First-principles data

With DFT-r2SCAN, we obtain for Rb2K3NaF6 (space group C2/m) a band gap Eg neglecting spin-orbit coupling (r2SCAN) of 6.61 eV.
With DFT-r2SCAN, we obtain for Zn2BeWN4 (space group Pmn21) a band gap Eg neglecting spin-orbit coupling (r2SCAN) of 3.09 eV.
With DFT-r2SCAN, we obtain for Ba2SiS4 (space group Ama2) a band gap Eg neglecting spin-orbit coupling (r2SCAN) of 3.46 eV.
With DFT-r2SCAN, we obtain for Sr2SnS4 (space group Cmmm) a band gap Eg neglecting spin-orbit coupling (r2SCAN) of 1.26 eV.
Calculations on Zn(H2PO2)2 (space group Pmma) with DFT-r2SCAN yield a band gap Eg neglecting spin-orbit coupling (r2SCAN) of 4.71 eV.
With DFT-r2SCAN, we obtain for K2Mo2O5(SeO3)2 (space group Pnma) a band gap Eg neglecting spin-orbit coupling (r2SCAN) of 3.07 eV.
With DFT-r2SCAN, we obtain for Ca(OH)I·4H2O (space group P-1) a band gap Eg neglecting spin-orbit coupling (r2SCAN) of 3.84 eV.
With DFT-r2SCAN, we obtain for monoclinic GeAs a band gap Eg neglecting spin-orbit coupling (r2SCAN) of 0.68 eV. Experiment gives it a band gap of 0.8 eV (monoclinic layered, single crystal, 77 K, scanning tunnelling spectroscopy).
Calculations on AgGaTeSe (space group I212121) with DFT-r2SCAN yield a band gap Eg neglecting spin-orbit coupling (r2SCAN) of 0.83 eV.
Calculations on Hg2SnBr6 (space group P-1) with DFT-r2SCAN yield a band gap Eg neglecting spin-orbit coupling (r2SCAN) of 1.83 eV.
Calculations on Ag2ZrSe3 (space group P1) with DFT-r2SCAN yield a band gap Eg neglecting spin-orbit coupling (r2SCAN) of 0.99 eV.
With DFT-r2SCAN, we obtain for C6H7NO3 (space group P21/m) a band gap Eg neglecting spin-orbit coupling (r2SCAN) of 3.40 eV.
Calculations on LiHfO(PO4) (space group C2/c) with DFT-r2SCAN yield a band gap Eg neglecting spin-orbit coupling (r2SCAN) of 5.54 eV.